According to DFT-r2SCAN, MgCrSe2 in P4/mmm has a Mg c-axis RMS displacement at 298 K of 0.105 angstrom, an rms vibrational amplitude of magnesium in a direction perpendicular to c at 298 K of 0.102 angstrom, a Cr c-axis RMS displacement at 298 K of 0.093 angstrom, an rms vibrational amplitude of chromium in a direction perpendicular to c at 298 K of 0.100 angstrom, a Se c-axis RMS displacement at 298 K of 0.091 angstrom and an rms vibrational amplitude of selenium in a direction perpendicular to c at 298 K of 0.094 angstrom. According to DFT-r2SCAN, Zr3Mn2Ni4 in P-1 has an electronic DOS at the Fermi energy of 0.82 per eV per atom. According to DFT-r2SCAN, Y3Pt2Si3 in Cmcm has a 44 component of the elastic stiffness tensor in Voigt notation of 60.2 GPa, a 55 component of the elastic stiffness tensor in Voigt notation of 74.4 GPa and a 66 component of the elastic stiffness tensor in Voigt notation of 73.3 GPa. At the DFT-r2SCAN level, Sn(PO4)F in Pnma shows an enthalpy of formation of -2.29 eV per atom. According to r2SCAN+rVV10 with HSE06 band edges, S vacancy in 4H-SnS2 in P63mc (site 2a at 0 0 0.12, in the growth that favours it most) (remark: further charges may be stable) has an energy of defect formation with the Fermi level at the gap centre of 1.14 eV. According to r2SCAN+rVV10 shifted to the HSE06 gap, RbAuGeSe3 in C2/m has a long-wavelength refractive index of 2.40, a high-frequency dielectric constant of 5.76, a refractive index n (λ = 589 nm) of 2.62, an optical birefringence (λ → ∞) of 0.213, a 589 nm birefringence of 0.343 and a direct optical absorption onset E_onset at 1 μm⁻¹ of 1.90 eV. At the r2SCAN+rVV10 level, Mg2HgTe3 in Imm2 (temperature: 300) shows a lattice thermal conductivity along the most conductive direction at room temperature (BTE, r2SCAN) of 2.01 W/(m·K), an isotope-pure κph at room temperature, averaged over directions (BTE, r2SCAN) of 1.69 W/(m·K), a four-phonon (4ph) share of scattering among the phonons responsible for heat transport at room temperature from the Peierls–Boltzmann equation in r2SCAN of 31.0 %, a Λ at κ_cum/κL = 0.5 (r2SCAN phonon BTE, 300 K) of 74.2 nm, a r2SCAN-BTE κl ∥ a at room temperature of 1.43 W/(m·K) and a lattice contribution to the thermal conductivity along b at room temperature (Boltzmann transport, r2SCAN meta-GGA) of 2.01 W/(m·K). According to r2SCAN+U, Ni2Al2O5 in Pmma has a largest local moment of 1.68 Bohr magnetons, a μ_0M_s of 0.00 T and a min(E_non-FM) − EFM of -70 meV per magnetic atom. According to DFT-HSE06, Fe7Ni3 in C2/m (uniaxial ε_[001] = +2%, ε⊥ = 0) has a magnetic moment per atom of 2.29 μB/atom. When unstrained Fe0.7Ni0.3 (alloy, fcc, Fm-3m) is measured, the saturation moment per atom is 1.16 μB (powder, 5 K, 5 μm single-crystal particles, magnetization curve extrapolation). According to DFT-PBEsol, a neutral nitrogen vacancy (next to 4 Al) in GaAl3N2As2 in Pm (32-atom simulation cell, with respect to the elemental phases) has a defect formation energy of 3.50 eV. According to r2SCAN+rVV10, Rb3Pa2UAs6 in C2/m has a μ_0M_s of 0.031 T. According to DFT-PBEsol, wurtzite ZnTe (ε_[11-20] = +1.5%, uniaxial) has a lowest optical-branch frequency at the BZ center (negative for an imaginary mode) of 43.87 cm^-1, an average lattice thermal conductivity at room temperature of 16.55 W/(m·K), an in-plane (⊥ c) lattice thermal conductivity at room temperature of 16.41 W/(m·K), a lattice thermal conductivity parallel to c (300 K) of 16.82 W/(m·K) and a Tr(κL)/3 at room temperature with zero isotopic mass variance of 17.13 W/(m·K). In experiments on unstrained ZnTe (F-43m), the thermal conductivity is 0.18 W/(cm K) (300 K, lattice part). In experiments on unstrained ZnTe (cubic, F-43m), the thermal conductivity is 0.18 W/(cm K) (300 K). At the DFT-r2SCAN level, Sr6MgAu in Amm2 shows a magnetic moment per atom of 0.06 μB/atom. According to DFT-r2SCAN, glassy 34.2In2O3–65.8SnO2 (mol%) (remark: a learned potential made the glass) has a static k value of 16.125. According to DFT-r2SCAN, WCrIr6 in P-6m2 has an average Bader charge of W of 1.34 e, an average Bader charge of Cr of 1.14 e and an average Bader charge of Ir of -0.41 e. At the DFT-HSE06 level, RbEr2Cu3S5(001) in Cmcm (terminated by S over Er, from the bulk band edges) (remark: 4f levels left out) shows a surface EA of 2.43 eV. At the DFT-r2SCAN level, TiRhIr2Al4 in R-3m shows an electronic DOS at the Fermi energy of 0.41 per eV per atom. At the r2SCAN+rVV10 level, Cs2CdZnSb2 in Ibam shows a cell volume per atom of 34.1 A^3/atom. According to DFT-r2SCAN, Ru4PdGa5 in P4/mmm has a ħω_p (intraband, unscreened) of 5.72 eV, a smallest principal Drude plasma energy ħω_p of 4.12 eV, a lowest plasmon excitation energy of 19.55 eV, a solar absorptivity of the opaque material of 42 %, a luminous transmittance of a 10 nm thick film of 37 % and a spectral width of the hyperbolic regime of 0.00 eV. According to r2SCAN+U+rVV10, Bi2FeO(SeO3)2Cl3 in P21/m has a bismuth 6s occupation number per atom of 1.9, an occupied Bi 6s band center relative to the valence band maximum of -8.63 eV, a bismuth 6p occupation number per atom of 1.3, an occupied Bi 6p band center relative to the valence band maximum of -3.78 eV, an iron 3d occupation number per atom of 5.6 and an occupied Fe 3d band center relative to the valence band maximum of -6.03 eV. According to DFT-r2SCAN, ThAu2Cd in Fm-3m has a ρ of 13.63 g/cm3, an energy above the convex hull of competing phases of -46 meV atom⁻¹, a cohesive energy per atom of 4.10 eV per atom and a density of states at the Fermi level of 0.47 per eV per atom. At the DFT-r2SCAN level, CaZr4S8 in C2/m shows a plasma frequency of 2.77 eV, a vF,rms of 4.16 ×10⁵ m/s, a ρ·λ of 27.8 ×10⁻¹⁶ Ω m², a minimum plasma frequency of 0.23 eV, a highest plasma frequency ωp in any direction of 3.43 eV and a product of resistivity and electron mean free path along the most favourable axis of 18.1 ×10⁻¹⁶ Ω m². According to DFT-r2SCAN, BaSn3 in P63/mmc has an electron-phonon resistivity at 300 K of 42.0 μΩ-cm. In experiments on it, the resistivity is 200 μΩ cm (single crystal, 300 K, four-probe). At the DFT-r2SCAN level, La5Mg in P-62m shows a CIE 1976 lightness of 89, a color coordinate a* of -1, a b* value of 3 and a CIELAB chroma C* of 4.